{"compound": "LiSiC2", "space_group": "I41/amd, tetragonal", "method": "DFT-HSE06", "computed electronic band gap [eV]": 1.18}
{"compound": "(NH4)2PdCl6", "space_group": "P21/c", "method": "r2SCAN+rVV10", "G [GPa]": 10.4, "elastic modulus [GPa]": 26.5, "Poisson ratio": 0.28, "D_calc [g/cm3]": 2.57, "bulk modulus (K) [GPa]": 19.8, "Ranganathan–Ostoja-Starzewski anisotropy index": 0.57, "experiment": "(NH4)2PdCl6 (I1_1 cubic, Fm-3m): density 2.418 g/cm³"}
{"compound": "Zn2Si2As3P", "space_group": "C2", "system": "(11-1) surface, ending in ZnAs over SiAs, from the bulk band edges", "method": "DFT-HSE06", "E_vac − E_CBM [eV]": 3.68}
{"compound": "Ni2NbAl", "space_group": "P63/mmc, hexagonal", "method": "DFT-r2SCAN", "Drude plasma frequency [eV]": 2.18, "root-mean-square Fermi velocity [×10⁵ m/s]": 2.21, "λ × ρ_0 [×10⁻¹⁶ Ω m²]": 26.7, "smallest principal plasma frequency [eV]": 1.93, "maximum plasma energy ħω_p [eV]": 2.30, "best-axis ρλ [×10⁻¹⁶ Ω m²]": 25.0}
{"compound": "RbTlC2O6", "space_group": "R-3", "system": "neutral He interstitial, 40-atom cell, from the pure elements", "method": "MS-PBEl", "remark": "doubtful: it includes the strain energy of another functional's geometry", "energy of formation [eV]": 0.25}
{"compound": "FeCo6Ni", "space_group": "Amm2, orthorhombic", "method": "DFT-r2SCAN", "Fe-3d N(E_F) per eV per Fe atom": 0.63, "Co-3d N(E_F) per eV per Co atom": 0.74, "Ni-3d N(E_F) per eV per Ni atom": 0.43}
{"compound": "CsYSnCl6", "space_group": "P312, trigonal", "method": "r2SCAN+rVV10", "energy offset between the first and second valence bands [eV]": 1.54}
{"compound": "K2(HCO3)F·H2O", "space_group": "P21/m, monoclinic", "method": "DFT-r2SCAN", "percentage lattice strain Δa/a at 1% volume dilatation": 0.19, "axial strain ε_b (%) at a volume strain of 1%": 0.52, "per cent change in c-axis length for a unit-cell volume change of 1 per cent": 0.25}
{"compound": "Sn2Ge9C", "space_group": "P3m1, trigonal", "method": "DFT-PBEsol", "average volume per atom [Å³ per atom]": 22.9}
{"compound": "K3Ag2AuCl6", "space_group": "C2/m", "method": "DFT-HSE06", "remark": "without LO-TO splitting", "highest Γ-point phonon frequency [cm^-1]": 337}
{"compound": "Ag2In2Te3S", "space_group": "C2, monoclinic", "method": "r2SCAN+rVV10", "electron effective mass m* [m_e]": 0.09}
{"compound": "BeGeAs2", "space_group": "I-42d", "method": "a fit to the RPA's screening (on r2SCAN's bands)", "inverse screening radius [Å⁻¹]": 1.23}
{"compound": "LiCeSn2Br8", "space_group": "P2/m, monoclinic", "method": "r2SCAN+U", "energy separation between the spin-up and spin-down valence band maxima [eV]": 0.08, "conduction band edge splitting ΔE_c between spin channels [eV]": 0.81}
{"compound": "K2PbCu(NO2)6", "space_group": "Fmmm, orthorhombic", "method": "DFT-r2SCAN", "phonon cutoff frequency [cm^-1]": 1402, "average phonon frequency [cm^-1]": 439, "Debye temperature Θ_D based on the mean phonon frequency ⟨ω⟩ [K]": 842, "largest gap in the vibrational density of states (VDOS) [cm^-1]": 441, "phonon zero-point energy E_ZP [meV/atom]": 81.6, "specific heat at constant volume at 298 K [J g⁻¹ K⁻¹]": 0.632}
{"compound": "FeSi-type RuSi", "method": "evGW0 from r2SCAN", "minimum direct band gap (evGW0) [eV]": 0.60, "experiment": "band gap 0.26 eV (electrical transport)"}
{"compound": "CuSbS", "space_group": "Pmn21, orthorhombic", "method": "DFT-r2SCAN", "bulk modulus K [GPa]": 78}
{"compound": "perovskite DyNiO3", "space_group": "Pnma, orthorhombic", "method": "r2SCAN+U", "electric field gradient V_zz at Ni [×10²¹ V/m²]": -0.93, "(V_xx − V_yy)/V_zz at the Ni site": 0.49, "abs(C_Q) for Ni [MHz]": 3.66, "highest ν_NQR(Ni) [MHz]": 1.90}
{"compound": "Ba4Nd2Cu2O9", "space_group": "P-4n2, tetragonal", "method": "DFT-r2SCAN", "energy offset ΔE to the next same-spin valence band [eV]": 0.00}
{"compound": "RbGaH2AsO4F3", "space_group": "C2/c, monoclinic", "method": "DFT-r2SCAN", "remark": "without LO-TO splitting", "highest Γ-point phonon frequency [cm^-1]": 3224}
{"compound": "amorphous O66.67Te33.33", "system": "vanadium-on-Te substitution", "method": "DFT-HSE06", "remark": "this method missed its lab check; a learned potential made the glass", "standard deviation of the vertical 0 → +1 trap level above the valence band edge, taken over sites [eV]": 0.18, "standard deviation of the vertical 0 → -1 trap level above the valence band edge, taken over sites [eV]": 0.25, "standard deviation of the vertical -1 → 0 trap level above the valence band edge, taken over sites [eV]": 0.20}
{"compound": "Ga2SnGeS6", "space_group": "Fdd2, orthorhombic", "method": "r2SCANh", "computed smallest direct band-gap energy E_g,dir [eV]": 2.07}
{"compound": "BaSnVF6", "space_group": "P1", "method": "r2SCAN+U", "site-averaged V spin moment (incl. induced contributions) [μB]": 3}
{"compound": "Y2OS2", "space_group": "P21/c, monoclinic", "method": "DFT-r2SCAN", "G [GPa]": 46.5, "elastic modulus [GPa]": 120, "Poisson ratio": 0.29, "D_calc [g/cm3]": 4.43, "bulk modulus (K) [GPa]": 95.2, "Ranganathan–Ostoja-Starzewski anisotropy index": 0.22}
{"compound": "Ag2HfF6", "space_group": "P-62m", "system": "Sc on Hf's site", "method": "r2SCAN with HSE06 band edges", "remark": "further charges may be stable", "ZPL of the conduction-band-to-defect transition (initial charge state 0) [eV]": 2.69, "lattice relaxation energy for electron capture by the 0 charge state [eV]": 1.54, "average phonon energy ⟨ħω⟩ for electron trapping at a defect of charge 0 [meV]": 42, "Huang–Rhys factor S (lower bound, electron capture, q = 0)": 36.6, "configuration-coordinate crossing-point barrier for electron capture by the 0 charge state [eV]": 0.21, "PL band maximum ħω_max for radiative capture of a CBM electron in charge state 0 [eV]": 1.15}
{"compound": "K3Sc3US8", "space_group": "R-3m", "method": "r2SCAN+rVV10", "energy offset ΔE to the next same-spin valence band [eV]": 0.03}
{"compound": "HoNi6Pt24Pb", "space_group": "P4/mmm, tetragonal", "method": "DFT-r2SCAN", "formation enthalpy [eV per atom]": -0.20}
{"compound": "Y2ScTe2", "space_group": "P4/mbm, tetragonal", "method": "r2SCAN+rVV10", "electric field gradient V_zz at Te [×10²¹ V/m²]": 8.46, "(V_xx − V_yy)/V_zz at the Te site": 0.05}
{"compound": "KPb2Cl5", "space_group": "P21/c, monoclinic", "method": "DFT-PBEsol", "remark": "it relaxed far from the starting structure", "formation enthalpy [eV per atom]": -1.42}
{"compound": "GaI2", "space_group": "C2/m", "method": "r2SCAN+rVV10", "nearest-neighbour spacing d(Ga–Ga) [Å]": 2.42, "minimum gallium–iodine bond distance d_min [Å]": 2.52}
{"compound": "Ca3Ag2Zn4", "space_group": "C2/m, monoclinic", "method": "DFT-r2SCAN", "Drude plasma frequency [eV]": 5.40, "root-mean-square Fermi velocity [×10⁵ m/s]": 6.65, "λ × ρ_0 [×10⁻¹⁶ Ω m²]": 12.0, "smallest principal plasma frequency [eV]": 4.81, "maximum plasma energy ħω_p [eV]": 5.89, "best-axis ρλ [×10⁻¹⁶ Ω m²]": 9.70}
{"compound": "AuCrO2", "space_group": "P63/mmc", "method": "DFT-HSE06", "remark": "not the ground state", "formation enthalpy [eV per atom]": -1.49}
{"compound": "Ti3Co5", "space_group": "Im-3m", "method": "DFT-r2SCAN", "magnetic moment per atom [μB per atom]": 0.62}